DFT results

| Formula | Space group | System | Method | Remark | Result | lab value |
|---|---|---|---|---|---|---|
| Rh$_2$Mn$_2$YLaP$_4$ | C222, No. 21 | - | PBEsol | - | density of states within about 0.2 eV of the Fermi level 0.491 states/eV per atom; shear modulus (Hill average) 93.80 GPa; Young's modulus (Hill average) 231.1 GPa; Poisson's ratio (Hill average) 0.232; longitudinal speed of sound in a polycrystal 6.080 km/s; transverse speed of sound in a polycrystal 3.593 km/s | - |
| RuRhPd2 | R3m | - | r2SCAN | - | interband ε2 (3 eV) 19; interband ε2 (5 eV) 4.8 | - |
| SmMnSbO | P4/nmm | - | r2SCAN | - | mean spins with what they induce (Mn) 4.48 μB | - |
| IrRh$_5$ | P4/mmm, No. 123 | - | r2SCAN | - | unscreened plasma energy of free electrons 9.25 eV; least unscreened plasma energy over polarisations 8.84 eV; lowest plasmon 9.05 eV; plasmonic quality −ε1/ε2 at 633 nm 1.1; sunlight absorbed by an opaque piece 17 %; daylight through a 10 nm film 10 % | - |
| kesterite-type copper zinc tin sulfide | - | under biaxial strain of +3.6% in the (001) plane, other dimensions fixed | PBEsol | - | lowest optical phonon at the zone centre (negative if imaginary) 78.00 cm⁻¹ | - |
| Sc3AsP2 | P-3m1 | - | r2SCAN | - | electrons per atom (filled shells, Sc 3d) 1.8; electrons per atom (filled shells, As 4s) 1.6; band centre from the Fermi level (filled shells, As 4s) -10.59 eV; electrons per atom (filled shells, As 4p) 4.1; band centre from the Fermi level (filled shells, As 4p) -2.47 eV; electrons per atom (filled shells, P 3p) 4.1 | - |
| vertical MgCl$_2$/SnS$_2$ heterostructure of monolayers | - | - | r2SCAN+rVV10 | - | binding energy 10.1 meV/Å²; spacing 3.40 Å; interface dipole -0.0641 eV | - |
| In3Al4As7 | Cm | neutral As vacancy (site 5 of 7), 42-atom cell, from the pure elements | HSE06 | doubtful: it includes the strain energy of another functional's geometry | formation energy 2.95 eV | - |
| niobium triiodide | C2/m, No. 12 | - | r2SCAN+rVV10 | has imaginary modes; without LO-TO splitting | highest zone-center phonon 197 cm-1 | - |
| NbBO$_4$ | I$\bar{4}$, No. 82 | - | r2SCAN | - | field gradient Vzz (Nb) -0.64 ×10²¹ V/m²; field gradient's asymmetry (Nb) 0.00; quadrupole coupling size (Nb) 4.95 MHz; highest NQR line (Nb) 0.825 MHz; field gradient Vzz (B) -0.007 ×10²¹ V/m²; field gradient's asymmetry (B) 0.00 | - |
| Fm-3m Cu(110) on P63/mmc Zr2N2S(10-10) | - | - | r2SCAN+rVV10 with HSE06 band edges | this method failed a lab check: a barrier's change between two metals on one substrate | electron barrier 0.130 eV; hole barrier 1.30 eV | - |
| Co$_3$Mn | P6$_3$/mmc, No. 194 | - | HISS | - | density of states within about 0.2 eV of the Fermi level 0.172 states/eV per atom; spin polarisation near the Fermi level 41.86 %; largest spin moment on one atom 4.153 μB | Co0.75Mn0.25 (alloy, Fm-3m): ordered moment = 0.6 μB (for Co, average moment) |
| tellurium | R$\bar{3}$, No. 148 | copper at an interstitial site ($\mathrm{Cu_{i}}$) | r2SCAN+rVV10 with HSE06 band edges | further charges may be stable | transition level above valence band (+1/-1) 0.50 eV; transition level below conduction band (+1/-1) 0.39 eV | - |
| InCu$_2$RhSc$_4$ | R$\bar{3}$m, No. 166 | - | r2SCAN | - | bulk modulus 98 GPa | - |
| RbAm(NH2)3 | C2/c | - | r2SCAN | - | plasma frequency 0.94 eV; rms Fermi velocity 2.16 ×10⁵ m/s; resistivity times mean free path 135 ×10⁻¹⁶ Ω m²; lowest plasma frequency 0.74 eV; highest plasma frequency 1.15 eV; resistivity times mean free path along best axis 79.1 ×10⁻¹⁶ Ω m² | - |
| Bi$_3$Sn | Pmm2, No. 25 | - | r2SCAN+rVV10 | - | states at the Fermi level 0.41 per eV per atom | - |
| Fe2Pd8Sb | C2/m | - | PET-OMat-S (machine-learned potential) | - | volume 15.4 Å³/atom | - |
| junction between β-(In$_x$Ga$_{1-x}$)$_2$O$_3$ (x = 0.125) and β-Ga$_2$O$_3$ (substrate: β-Ga$_2$O$_3$(001)) | - | - | a dielectric-dependent hybrid + spin-orbit coupling | - | electron barrier from the first layer into the second 0.168 eV; theoretical first layer's gap 4.86 eV; theoretical second layer's gap 5.04 eV | - |
| YPd14In | P4/mmm | - | r2SCAN | - | mean interband ε2 from 800 to 2500 nm 49 | - |
| AcLa$_2$Tl$_3$Te$_6$ | C2/m, No. 12 | - | r2SCAN+rVV10 | - | formation energy -1.32 eV/atom | - |
| Pt$_9$CoV$_2$ | P4/mmm, No. 123 | - | r2SCAN | - | density 18.1 g/cm³ | - |
| Cs2Hg3Ge2S8 | P-1 | - | r2SCAN+rVV10 | - | field gradient Vzz (Cs) -3.85 ×10²¹ V/m²; field gradient's asymmetry (Cs) 0.79; quadrupole coupling size (Cs) 0.319 MHz; highest NQR line (Cs) 0.064 MHz; field gradient Vzz (Ge) 2.09 ×10²¹ V/m²; field gradient's asymmetry (Ge) 0.53 | - |
| amorphous Si4O5N2 | - | Hf on Si's site, mean over sites | HSE06 | this method missed its lab check in oxides; a learned potential made the glass; HSE06 spreads holes too much in silica; only 3 of 6 sites gave a value; often inside a band | vertical level above valence band (charge 0 to -1) 6.06 eV; vertical level below conduction band (charge 0 to -1) -0.40 eV | - |
| AuPd$_2$Sc | P4/mmm, No. 123 | - | r2SCAN | - | unscreened plasma energy of free electrons 2.84 eV; lowest plasmon 10.79 eV; sunlight absorbed by an opaque piece 42 %; daylight through a 10 nm film 11 %; width of hyperbolic range 0.00 eV; mean interband ε2 from 800 to 2500 nm 20 | - |